{"formula": "tetragonal Bi2RuFeO6", "sg": "P4/mmm", "xc": "DFT (PBEsol)", "cell volume per atom [Å3/atom]": 12}
{"formula": "rhombohedral Au4SrAs2", "sg": "R-3m", "xc": "mBEEF", "cell volume per atom [Å3/atom]": 21}
{"formula": "Ni2B", "sg": "P63/mmc", "xc": "SCAN", "cell volume per atom [Å3/atom]": 9, "measured": "Ni2B (I4/mcm): volume 8.82 Å³/atom (diffraction)"}
{"formula": "CsKBrI", "sg": "R3m", "case": "+1% uniaxial strain along [0001]", "xc": "MS2", "cell volume per atom [Å3/atom]": 47}
{"formula": "monoclinic La2Ag3Cu", "sg": "Cm", "xc": "DFT (PBEsol)", "cell volume per atom [Å3/atom]": 22}
{"formula": "2H-gallium phosphide", "case": "+3.6% biaxial strain in the (10-10) plane", "xc": "r2SCAN meta-GGA", "cell volume per atom [Å3/atom]": 21, "measured": "unstrained GaP (F-43m): volume 20.24 Å³/atom (diffraction)"}
{"formula": "monoclinic In2PbGeTe2", "sg": "Cm", "case": "+1% biaxial strain in the (001) plane", "xc": "r2SCAN+rVV10", "cell volume per atom [Å3/atom]": 35}
{"formula": "rhombohedral NaTaN2", "sg": "R-3m", "xc": "SevenNet-0 (machine-learned potential)", "cell volume per atom [Å3/atom]": 12}
{"formula": "SrGe2Te3", "sg": "P-3m1", "xc": "MS0", "cell volume per atom [Å3/atom]": 30}
{"formula": "trigonal CuMnAsO6", "sg": "P-31c", "xc": "r2SCAN+U", "cell volume per atom [Å3/atom]": 9}
{"formula": "orthorhombic Sc3CoGa", "sg": "Fmmm", "xc": "r2SCAN meta-GGA", "cell volume per atom [Å3/atom]": 19}
{"formula": "monoclinic In3GaTe2SeS", "sg": "Cm", "xc": "PET-OMat-S+D3(BJ) (machine-learned potential)", "cell volume per atom [Å3/atom]": 31}
{"formula": "orthorhombic La2PtGa3", "sg": "Fmmm", "xc": "r2SCAN meta-GGA", "cell volume per atom [Å3/atom]": 23}
{"formula": "orthorhombic Sr2MgCrN4", "sg": "Pmmn", "xc": "r2SCAN meta-GGA", "cell volume per atom [Å3/atom]": 15}
{"formula": "orthorhombic Y3Rh2Ge3", "sg": "Cmcm", "xc": "r2SCAN meta-GGA", "cell volume per atom [Å3/atom]": 20}
{"formula": "Cu0.508Pd0.492", "sg": "Fm-3m", "case": "random alloy", "xc": "r2SCAN meta-GGA", "cell volume per atom [Å3/atom]": 13}